K2BeC4 in I-42d by r²SCAN => density 1.81 g/cc, energy relative to competing phases 229 meV atom⁻¹, E_coh 5.00 eV/atom
trigonal LiCuMgTe2 (lithium copper magnesium telluride) in P3m1 by r2SCAN+rVV10 => enthalpy of formation -0.7 eV/atom
LaCuSn in P63/mmc by r²SCAN => shear modulus 43 GPa, Young modulus 108 GPa
α-Na2S2 by r²SCAN => density 2.05 g/cc, energy relative to competing phases -13 meV atom⁻¹, E_coh 3.02 eV/atom; vs experimental value: density 2.01 g/cm³ (α, Na2O2 type)
orthorhombic NaAuBr2 (sodium gold bromide) in Pmmn by HSE => theoretical E_gap 3.8 eV
tetragonal PtHf2O6 (platinum hafnium oxide) in P42/mnm by r²SCAN => enthalpy of formation -2.7 eV/atom
Cs2TlI3 in P-3m1 by HSE => theoretical direct band gap 4.12 eV
Ta2BeSi in Amm2 by GGA-PBEsol => atomic volume 14 Å^3/atom
monoclinic LuScNiSi2 (lutetium scandium nickel silicide) in C2/m by r²SCAN => atomic volume 17 Å^3/atom
LiF (lithium fluoride), biaxially strained by +2% in the (111) plane by GGA-PBEsol (remark: without LO-TO splitting) => highest Γ-point phonon frequency 288 cm-1; vs experimental value: unstrained LiF (Fm-3m): highest zone-centre phonon 305.2 cm⁻¹
tetragonal CsICl in I4/mmm by r2SCAN+rVV10 (remark: without LO-TO splitting) => highest Γ-point phonon frequency 193 cm-1
monoclinic Sn2PtS4Se2 in C2/m, nanosheet, N = 2 layers by r2SCAN+D3(BJ) => cleaving energy 0.3 J/m^2